Calculated properties

According to PBEsol, tetragonal As4 Be1 Ge2 Zn1 [I$\bar{4}$2m] has a lowest zone-center optical phonon frequency (negative if imaginary) of 78.25 1/cm. According to r2SCAN, HfTi2O6 [C2/m] has a shear modulus of elasticity of 77.6 GPa, a tensile modulus of 203 GPa, a Poisson ratio of 0.31, a volumetric mass density of 5.95 g/cm³, a bulk modulus of 164 GPa and a universal anisotropy factor A$_U$ of 1.4. At the r2SCAN level, rhombohedral As2 Cr1 La1 [R$\bar{3}$m] shows a La-5d N(E$_F$) per eV per La atom of 0.082, a La-4f N(E$_F$) per eV per La atom of 0.013, a Cr-3d N(E$_F$) per eV per Cr atom of 0.053, an As-4s N(E$_F$) per eV per As atom of 0.002 and an As-4p N(E$_F$) per eV per As atom of 0.018. At the HSE06 level, hexagonal O1 Sr1 [P6$_3$/mmc] (+1% biaxial strain parallel to (11$\bar{2}$0)) shows a lattice strain perpendicular to the (11$\bar{2}$0) planes of -0.582 %. According to r2SCAN with HSE06 band edges, a crystalline Mo$_3$ZrN$_4$ gate on amorphous Al$_2$O$_3$, interfacial oxygen 4.5 nm⁻² (remark: a learned potential made the glass; doubtful) has a hole injection barrier of 3.007 eV. At the r2SCAN level, monoclinic Ag8 Ga1 Mg2 [C2/m] shows a mean Mg Bader volume of 6.3 Å^3, a mean Ag Bader volume of 20.3 Å^3 and a mean Ga Bader volume of 15.7 Å^3. At the r2SCAN level, tetragonal C1 Ni1 Pd1 Y2 [P4/mmm] shows a volume-normalised absorption cross-section of a small spherical particle in water over 400–700 nm of 21 μm²/μm³ and a volume-normalised absorption cross-section of a small spherical particle in water over 700–1350 nm of 6.8 μm²/μm³. At the r2SCAN+rVV10 level, the (-211) surface of Fe4Ni3 [P-1] shows a work function of 5.0 eV. At the r2SCAN level, amorphous SiO$_2$/largely crystalline HfO$_2$ with an oxide layer whose cations are 75% Ta and 25% V (remark: a learned potential made the glass) shows a ΔVt of -0.199 V, an extra thickness of 3.387 angstrom and an energy per cation with respect to the bulk crystalline oxide of 0.070 eV. According to HSE06, rhombohedral H4 Pu2 Se1 [R$\bar{3}$m] has a theoretical E$_g$ of 2.4 eV. At the r2SCAN level, rhombohedral F6 Rh1 Y1 [R$\bar{3}$] shows a maximum phonon frequency of 631 1/cm, an ω$_{LO}$,max at Γ of 631 1/cm, a phonon band center of 284 1/cm, a Debye temperature θ$_D$ from the average phonon frequency of 544 K, a largest frequency gap in the phonon band structure of 147 1/cm and a zero-point vibrational energy of 52.8 meV/atom. At the TM level, orthorhombic Be1 Mg3 Se2 Te2 [Pmm2] shows an atomic volume of 27 Å^3/atom. According to r2SCAN, tetragonal Cu1 Mg4 Pd5 [P4/mmm] has a Re(ε) at 633 nm of -11 and a dielectric loss factor ε″ at 633 nm wavelength of 11. At the r2SCAN+U level, V6F13 [P-1] shows a spin splitting between the valence band edges of 0.24 eV and a conduction band edge splitting ΔE$_c$ between spin channels of 2.85 eV. According to r2SCAN+rVV10 shifted to the HSE06 gap, monoclinic C$_9$H$_{14}$BrNO [Cc] has a refractive index at 589 nm at 17° to the c axis of 1.68, a refractive index n at 23° from [100] (λ = 589 nm) of 1.74 and a refractive index n$_b$ at 589 nm of 1.84. According to r2SCAN+rVV10, hexagonal Ag1 P1 Sr1 [P6$_3$/mmc] has an enthalpy of formation of -0.9 eV atom⁻¹. At the r2SCAN level, tetragonal Hf3 Re2 Tl1 [P4/mmm] shows a CIELAB lightness L* of 78, a redness (a*) of -2, a CIELAB yellow-blue coordinate b* of -2 and a CIELAB chroma of 3. According to r2SCAN+SOC, electron transport in monoclinic Ag1 La1 Sn1 Te3 [P2$_1$/m] (remark: The undoped crystal's own electrons and holes change the coefficient by 10 μV/K or more up to 10¹⁸ per cm³ at 900 K, and the second set's often at heavier doping and lower temperature too. Those values hang on the gap, and on giving electrons and holes the same relaxation time. r2SCAN usually makes a gap too narrow. HSE06 gives these bands a gap of 1.11 eV) has a peak thermoelectric power factor per relaxation time at 300 K of 8.4 ×10¹⁰ W/(m K² s), a peak thermoelectric power factor per relaxation time at 600 K of 17 ×10¹⁰ W/(m K² s) and a peak thermoelectric power factor per relaxation time at 900 K of 22 ×10¹⁰ W/(m K² s). According to HSE06+SOC, Al2SiS [I-42d] has a σ/τ at zero doping and T = 900 K of 0.00026 ×10¹⁸ per Ω m s. According to r2SCAN+rVV10, the cubic CaO(100)/cubic Sc$_2$O$_3$(100) interface has a W$_{sep}$ of 1.36 J m-2, a d$_{min}$ (film–substrate) of 1.98 angstrom and an interface dipole (ID) of -0.116 eV. At the HSE06 level, BeZnSi2As4 [I-4] shows an atomic volume of 20 Å^3/atom. At the r2SCAN level, tetragonal Ge2 Mg1 Rh2 [I4/mmm] shows a Re(ε) at 633 nm of 6.6 and a dielectric loss factor ε″ at 633 nm wavelength of 22. At the PBEsol level, trigonal Co3 Ni2 Pt1 [P3m1] shows a lowest zone-center optical phonon frequency (negative if imaginary) of 65.58 1/cm. According to r2SCAN+rVV10 with HSE06 band edges, a N-on-S substitution in monoclinic Cu2 Ga2 S1 Te3 [C2] (at the defect's most favorable μ limit) has a formation energy in the 0 charge state with the Fermi level at the valence band maximum of 2.14 eV and a formation energy in the -1 charge state with the Fermi level at the valence band maximum of 2.17 eV. According to HSEsol, monoclinic Ba1 O3 Te1 [P2$_1$/m] has a theoretical E$_g$ of 3.7 eV. Experimentally, it has an optical gap of 3.8 eV (from a Tauc plot for direct transitions, at an unstated temperature, by diffuse reflectance, on a powder). At the WC level, rhombohedral Pb1 S1 Se1 Sn1 [R$\bar{3}$m] (remark: doubtful: it includes the strain energy of another functional's geometry) shows an enthalpy of formation of -0.6 eV atom⁻¹. According to r2SCAN+rVV10, Ti$_{0.74}$Ba$_{0.26}$O$_{1.74}$ glass (remark: a learned potential made the glass; this method failed its lab check; its conductivities tend to be low) has a vibrational thermal conductivity at 100 K in the Allen–Feldman model of 0.391 W/(m·K), a vibrational thermal conductivity at 150 K in the Allen–Feldman model of 0.546 W/(m·K), a vibrational thermal conductivity at 200 K in the Allen–Feldman model of 0.660 W/(m·K), a vibrational thermal conductivity at 250 K in the Allen–Feldman model of 0.743 W/(m·K), a vibrational thermal conductivity at 400 K in the Allen–Feldman model of 0.880 W/(m·K) and a vibrational thermal conductivity at 500 K in the Allen–Feldman model of 0.924 W/(m·K). At the r2SCAN level, tetragonal Fe2 Ti1 Zr1 [P4/mmm] shows a volume-normalised absorption cross-section of a small spherical particle in water over 400–700 nm of 13 μm²/μm³ and a volume-normalised absorption cross-section of a small spherical particle in water over 700–1350 nm of 6.4 μm²/μm³. According to r2SCAN+rVV10 with HSE06 band edges, a Mg-on-Cu substitution in orthorhombic Br1 Cu1 Hg1 Se1 [Pmma] has a ZPL (h⁺ capture at q = -1) of 1.31 eV, an E$_{rel}$ (h⁺ capture at q = -1) of 0.29 eV, a mean phonon energy E$_{ph}$ for capture of a hole by the -1 charge state of 15 meV, a Huang–Rhys factor (lower bound) for hole capture in the -1 charge state of 19.5, a classical barrier ΔE$_b$ for non-radiative hole capture in the -1 charge state of 0.91 eV and a photoluminescence peak energy for radiative recombination of a valence-band hole with the defect in charge state -1 of 1.03 eV. According to r2SCAN+U+rVV10, triclinic Br8 K1 Pb2 Ti1 [P$\bar{1}$] has a spontaneous magnetization of 0.031 T. According to HSE06, trigonal Hg1 Mn5 S4 Se2 [P3m1] (in the Cd$_5$HgS$_4$Se$_2$ lattice) has a highest spin magnetic moment among all atomic sites of 4.591 μB. At the HSE06 level, ThCr2Si2-type LaCo2P2 [I4/mmm] shows a density of electronic states g(E) within roughly 0.2 eV on either side of the Fermi level of 0.442 states/eV per atom, a spin polarisation of the electronic states near the Fermi level of 7.28 % and a highest spin magnetic moment among all atomic sites of 0.947 μB. Experimentally, it has an ordered moment of 0.4 μB (tetragonal, for Co).